NaAcS2 in I41/amd was studied in r²SCAN+rVV10, where its rms displacement at 298 K (Na, c) equals 0.206 Å, its rms displacement at 298 K (Na, perpendicular to c) equals 0.135 Å, its rms displacement at 298 K (Ac, c) equals 0.098 Å, its rms displacement at 298 K (Ac, perpendicular to c) equals 0.087 Å, its rms displacement at 298 K (S, c) equals 0.113 Å and its rms displacement at 298 K (S, perpendicular to c) equals 0.107 Å.
Within DFT-r2SCAN, TiYGe in P4/nmm is found to have a shear modulus of 60.6 GPa, a Young's modulus of 149 GPa, a Poisson ratio of 0.23, a density of 5.50 g/cm³, a hydrostatic bulk modulus of 91.5 GPa and a universal anisotropy index of 0.56.
the Ca0.5Pb0.5Zr0.5Hf0.5O3/LaGaxY1−xO3 (x = 0.25) heterojunction, coherently strained to (001)-oriented Ca0.5Pb0.5Zr0.5Hf0.5O3 was studied in a dielectric-dependent hybrid+SOC (remark: this method failed a lab check: barrier for electrons), where its electron barrier from the first layer into the second equals 0.928 eV.
Within r²SCAN+rVV10, MgSbTe in P4/mmm is found to have a magnetic moment of 0.00 μB per atom.
Within r²SCAN+SOC, Mg2Si in Pnma (remark: The undoped crystal's own electrons and holes change the coefficient by 10 μV/K or more up to 10²¹ per cm³ at 300 K, up to 10²¹ at 600 K and up to 10²¹ at 900 K, and the second set's often at heavier doping and lower temperature too. Those values hang on the overlap, and on giving electrons and holes the same relaxation time. r2SCAN can close a real gap) is found to have a undoped conductivity over relaxation time (300 K) of 100 ×10¹⁸ per Ω m s, a undoped conductivity over relaxation time (600 K) of 100 ×10¹⁸ per Ω m s and a undoped conductivity over relaxation time (900 K) of 110 ×10¹⁸ per Ω m s.
Within DFT-r2SCAN, SnNb(PO4)3 in R3c is found to have a field gradient Vzz (Sn) of 1.05 ×10²¹ V/m², a field gradient's asymmetry (Sn) of 0.00, a field gradient Vzz (Nb) of 1.03 ×10²¹ V/m², a field gradient's asymmetry (Nb) of 0.00, a quadrupole coupling size (Nb) of 7.96 MHz and a highest NQR line (Nb) of 1.33 MHz.
When Ta2O5 (phase not stated) is measured, the thermal conductivity is 0.12 W/(m K) (cross-plane, 0.5-2.0 um sputtered film on silicon) and the thermal conductivity is 0.2 W/(m K) (thin film coating, photothermal displacement). Within DFT-r2SCAN, Ta2O5 (tantalum(V) oxide) in Pmmn is found to have a lattice thermal conductivity along a at 300 K by the Boltzmann equation in r2SCAN of 10.15 W/(m K), a lattice thermal conductivity along b at 300 K by the Boltzmann equation in r2SCAN of 4.78 W/(m K), a lattice thermal conductivity along c at 300 K by the Boltzmann equation in r2SCAN of 17.62 W/(m K), a mean lattice thermal conductivity with one isotope of each element at 300 K by the Boltzmann equation in r2SCAN of 10.86 W/(m K), a share of the heat-carrying phonons' scattering that is by four-phonon collisions at 300 K by the Boltzmann equation in r2SCAN of 10.3 % and a lattice thermal conductivity in its best direction at 300 K by the Boltzmann equation in r2SCAN of 17.62 W/(m K).
RhCu3K2F12 in C2 was studied in DFT-r2SCAN, where its magnetic moment equals 0.00 μB per atom.
Within r²SCAN with HSE06 band edges, a Te vacancy defect in AlYTeO6 in P-31c is found to have a unpaired electrons (charge +1) of 1, a unpaired electrons (charge 0) of 0.00, a unpaired electrons (charge -1) of 1, a unpaired electrons (charge -2) of 0.00 and a unpaired electrons (charge -4) of 2.
A (100)-oriented surface of ZnCaO2 in Pna21 (terminated by CaO over Zn, from the bulk band edges) was studied in DFT-HSE06, where its surface ionization energy equals 5.33 eV.
In experiments on Ni2As2O7 (P1), the volume is 11.44 Å³/atom (295 K, diffraction). Within r²SCAN+U, Ni2As2O7 (nickel pyroarsenate) in P1 is found to have a volume of 11.5 Å³ per atom.
A (100)-oriented surface of half-Heusler PbPtZr was studied in DFT-r2SCAN, where its surface energy equals 1.65 J/m².
Within DFT-HSE06, NbPd6Cu in Amm2 is found to have a volume of 14.8 Å³ per atom.
MgNiF6 in R-3 (at 300 K) was studied in r²SCAN+U, where its lattice thermal conductivity equals 11 W/(m K), its isotopically pure lattice thermal conductivity equals 11 W/(m K), its lattice thermal conductivity in 100 nm grains equals 7.4 W/(m K), its lattice thermal diffusivity equals 3.6 mm²/s, its isochoric heat capacity equals 2.94 MJ/(m³ K) and its heat capacity weighted anharmonic linewidth percent of frequency equals 1.8.
NpDy2Tl2S6 in C2/m was studied in r²SCAN+rVV10, where its electron density of states mass equals 5.0 m_e, its effective density of conduction states at 300 K equals 2.8e+20 per cm³, its distance to the next conduction band of its spin equals 0.00 eV, its hole mass equals 2.4 m_e, its hole density of states mass equals 3.3 m_e and its effective density of valence states at 300 K equals 1.5e+20 per cm³.
CoFe(PO4)2 in P21/m was studied in DFT-HSE06, where its sizes of the largest moments within atomic spheres (Fe) equals 4.02 μB, its sizes of the largest moments within atomic spheres (Co) equals 3.05 μB and its sizes of the largest moments within atomic spheres (O) equals 0.14 μB.
P-4m2 Si3Ge(112) [diamond structure (110)] on Fd-3m Bi2Sn2O7(110) was studied in r²SCAN+rVV10, where its work of separation equals 1.50 J/m² and its shortest distance across equals 1.64 Å.
Within DFT-r2SCAN, GaPd2Ba2 in Fdd2 is found to have an electrons per atom (filled shells, Ga 4p) of 2.7 and a band centre from the Fermi level (filled shells, Ga 4p) of -1.85 eV.
Within HSE06+SOC, SnAg3P7 in P21/m is found to have a undoped conductivity over relaxation time (best conducting, 600 K) of 0.00027 ×10¹⁸ per Ω m s, a undoped conductivity over relaxation time (best conducting, 900 K) of 0.017 ×10¹⁸ per Ω m s, a undoped conductivity over relaxation time (second, 600 K) of 0.00021 ×10¹⁸ per Ω m s, a undoped conductivity over relaxation time (second, 900 K) of 0.013 ×10¹⁸ per Ω m s, a undoped conductivity over relaxation time (third, 600 K) of 0.00011 ×10¹⁸ per Ω m s and a undoped conductivity over relaxation time (third, 900 K) of 0.0078 ×10¹⁸ per Ω m s.
triclinic Nb2Se9(001) covered by rock-salt KF(100), coincidence cell 2 was studied in r²SCAN+rVV10, where its work of separation equals 0.121 J/m², its shortest distance across equals 3.24 Å and its interface dipole equals -0.234 eV.
Within DFT-r2SCAN, Bi3RbO4Br2 in Amm2 is found to have a nearest neighbours (Bi–O) of 2.19 Å, a nearest neighbours (Rb–O) of 2.83 Å, a nearest neighbours (Rb–Br) of 3.36 Å and a nearest neighbours (Bi–Br) of 3.40 Å.
Within DFT-r2SCAN, Cu2Ge(PO4)2(OH)2·4H2O in P21/c (remark: without LO-TO splitting) is found to have a highest zone-center phonon of 3767 cm⁻¹.
Within DFT-r2SCAN, Cu2PtMg3Y3 in P-62m is found to have a states at Fermi level with spin-orbit coupling of 0.95 per eV per atom and a cohesive energy with spin-orbit coupling of 3.81 eV/atom.
Within r²SCAN+SOC, Ca2IrAuIn4 in Pm is found to have a density of states within about 0.4 eV of the Fermi level of 0.420 states/eV per atom.